First-principles data

LiGaO$_2$ in I4$_1$/amd | SCAN | volume: 8.6 Å³/atom; vs experimental value: LiGaO2 (Pna21): volume = 10.75 Å³/atom (diffraction)